DFT results

Compound  Symmetry  Case  experiment  Functional  Remark  Result
OsSb2 (110) [Pnnm]/BPO4 (100) [I-4] interface  -  -  -  r2SCAN+rVV10 with HSE06 band edges  -  valence band discontinuity ΔE_v (positive if higher in OsSb2) 6.54 eV; conduction band discontinuity ΔE_c (positive if higher in OsSb2) -2.21 eV
Ag2P2O7  C2/m  -  -  r2SCAN  -  electric field gradient (EFG) V_zz at silver nuclei -9.74 ×10²¹ V/m²; asymmetry parameter of the electric field gradient at Ag 0.36; electric field gradient (EFG) V_zz at phosphorus nuclei 6.24 ×10²¹ V/m²; asymmetry parameter of the electric field gradient at P 0.35
C17H15AsO4  P1  -  -  r2SCAN0  -  computed E_g (direct) 4.917 eV
Zr6C  P-31m  -  -  HSE06  -  B_0 107 GPa
zinc manganese fluoride (ZnMnF6)  P-31c  at 600 K  -  r2SCAN+U  -  frequency at 50% cumulative lattice thermal conductivity for 100 nm grains 69 cm⁻¹; frequency at 90% cumulative lattice thermal conductivity for 100 nm grains 240 cm⁻¹
LaNiP  I41md  -  -  MACE-MPA-0 (machine-learned potential)  -  stiffness matrix element C44 51.99 GPa; ν (Hill average) 0.284; speed of sound (longitudinal, polycrystalline) 5.117 km s⁻¹; speed of sound (shear waves, polycrystal) 2.810 km s⁻¹; θ_D from the mean sound velocity 348.9 K
C4H2P2OCl4  P-421m  -  -  r2SCAN+rVV10  -  enthalpy of formation -0.36 eV per atom
Sr2YCu2MnO7  Ima2  -  -  r2SCAN+U  -  net magnetic moment μ 0.31 μB per atom
barium ruthenium oxide (Ba4Ru3O10)  Cmce  -  -  revPBE  -  G (polycrystalline average) 35.7 GPa; polycrystalline elastic modulus E 94.5 GPa; aggregate Poisson's ratio 0.321; stiffness matrix element C11 149 GPa; stiffness matrix element C12 67.7 GPa; stiffness matrix element C13 54.1 GPa
intermetallic Ba4Zn5Bi  C2/m  -  -  PBEsol  -  speed of sound (shear waves, polycrystal) 1.433 km s⁻¹; θ_D from the mean sound velocity 154.5 K
intermetallic MoPt6Cu  P4/mmm  -  -  r2SCAN  -  Mo 4d projected DOS at the Fermi level (states/eV per Mo atom) 1.16; Pt 5d projected DOS at the Fermi level (states/eV per Pt atom) 0.70; Cu 3d projected DOS at the Fermi level (states/eV per Cu atom) 0.22
Ga2Si2O7  P21/c  electrons in the conduction band  -  HSE06 + SOC  -  S (900 K, doping 1e+18 cm⁻³) -520 uV/K; S (900 K, doping 1e+19 cm⁻³) -324 uV/K; S (900 K, doping 1e+20 cm⁻³) -145 uV/K
intermetallic Y3Pt4Sn4  Immm  -  -  r2SCAN  -  interband imaginary permittivity ε″ at 0.5 eV 45; interband imaginary permittivity ε″ at 0.75 eV 34; interband imaginary permittivity ε″ at 1 eV 30; interband imaginary permittivity ε″ at 1.25 eV 27; interband imaginary permittivity ε″ at 1.5 eV 19; interband imaginary permittivity ε″ at 2 eV 14
magnesium chromium phosphide (MgCr6P4)  P-6m2  -  -  r2SCAN  -  11 component of the elastic stiffness tensor in Voigt notation 209 GPa; 12 component of the elastic stiffness tensor in Voigt notation 61.4 GPa; 13 component of the elastic stiffness tensor in Voigt notation 48.0 GPa; 33 component of the elastic stiffness tensor in Voigt notation 193 GPa; 44 component of the elastic stiffness tensor in Voigt notation 73.3 GPa
intermetallic Cr7Sn  I4/mmm  -  -  r2SCAN  doubtful  B_0 94 GPa
intermetallic Mg3Cu4  I4/mmm  -  -  r2SCAN  -  nearest-neighbour spacing d(Cu–Cu) 2.47 angstrom; minimum Mg–Cu interatomic distance 2.70 angstrom
RbTl2U3Se8  Cm  -  -  r2SCAN+rVV10  -  total spin moment (SOC included) 4.72 μB per formula unit
SrAl2(P2O7)2  P-1  at 600 K  -  r2SCAN  -  frequency at 50% cumulative lattice thermal conductivity for 100 nm grains 145 cm⁻¹; frequency at 90% cumulative lattice thermal conductivity for 100 nm grains 518 cm⁻¹
IrSi/AlSb (110) stack  -  -  -  r2SCAN with HSE06 band edges  this method failed a lab check: a barrier's change between two contacts on one III–V crystal; this method failed a lab check: a barrier's change between two nitrides or other such compounds on Si or Ge  Schottky barrier to the conduction band 0.99 eV; Schottky barrier to the valence band 0.58 eV
sodium erbium oxide (NaErO2)  R-3m  -  -  r2SCAN  -  static dielectric constant ε_0 13.2
scandium indium germanide (Sc4In3Ge)  Pmm2  -  -  r2SCAN  -  electric field gradient (EFG) V_zz at germanium nuclei -4.15 ×10²¹ V/m²; asymmetry parameter of the electric field gradient at Ge 0.18; unsigned quadrupole coupling constant (QCC) of Ge 19.6 MHz; frequency of the uppermost Ge NQR line 3.27 MHz
Ti5Mn4  P-3m1  -  -  r2SCAN  -  3d orbital population per Ti atom (occupied states) 3.0; occupied Ti 3d band center relative to the Fermi level -1.68 eV; 3d orbital population per Mn atom (occupied states) 5.8; occupied Mn 3d band center relative to the Fermi level -2.19 eV
intermetallic Y8RhZn2  C2/m  -  -  r2SCAN  -  enthalpy of formation -0.28 eV per atom
ordered GeTe0.75S0.25  P2/c  holes  -  HSE06 + SOC  -  largest ratio of power factor to scattering time at 300 K with a thermopower of at least 100 μV/K in magnitude 27 ×10¹⁰ W/(m K² s)
intermetallic YAuGa  P-6m2  -  -  r2SCAN  -  unscreened intraband plasma energy 3.93 eV; unscreened plasma energy (minimum over polarisation directions) 3.72 eV; energy of the lowest plasmon mode 12.79 eV; solar absorptivity of the opaque material 45 %; T_vis of a 10 nm film 29 %; hyperbolic bandwidth 0.00 eV
Hf2NiPdCu2Al2  P-4m2  -  -  r2SCAN  -  shear modulus 47.9 GPa; Young's modulus (Y) 131 GPa; Poisson ratio 0.36; theoretical density 9.83 g/cm3; incompressibility K 160 GPa
alpha-Hg2MoO4  -  -  -  r2SCAN+rVV10  -  mean force-constant self-term for Hg 130 N/m; mean force-constant self-term for Mo 730 N/m; mean force-constant self-term for O 226 N/m
lanthanum manganese oxide (La2Mn2O7)  Fd-3m  -  -  r2SCAN+U and HSE06  -  strongest infrared line wavenumber 323 cm⁻¹; intensity of the strongest infrared line 7788 km/mol; total infrared intensity 13924 km/mol; max. polar LO freq. 620 cm⁻¹
cesium titanium selenide (CsTi5Se8)  C2/m  -  -  r2SCAN  -  density of states at the Fermi energy 0.40 per eV per atom
NaSbO2  C2/c  -  -  r2SCAN  -  E_hull 13 meV atom⁻¹; E_coh per atom 3.94 eV per atom; theoretical density 4.75 g/cm3; energy of formation including the spin-orbit interaction -1.608 eV per atom
Ag3SbSe4  Pmn21  selenium monovacancy (V_Se), site 4b at 0.25 0.62 0.5, in the growth that favours it most  -  r2SCAN+rVV10 with HSE06 band edges  further charges may be stable; From another starting structure this defect rearranged the whole cell, so a lower form exists, its energies are upper limits, and its levels may be wrong  defect formation energy at the valence band maximum (q = 0) 0.77 eV
BeBr2  Ibam  -  volume 26.77 Å³/atom (diffraction)  r2SCAN+D3(BJ)  -  average volume per atom 26.4 Å^3/atom